crystal & case & functional & volume [Å³ per atom] & expt. \\
\hline
hexagonal InN & under 1.5 GPa pressure & PET-MAD-S 1.6 (machine-learned potential) & 15.4 & InN (P63mc) at ambient pressure: volume = 15.39 Å³/atom (diffraction) \\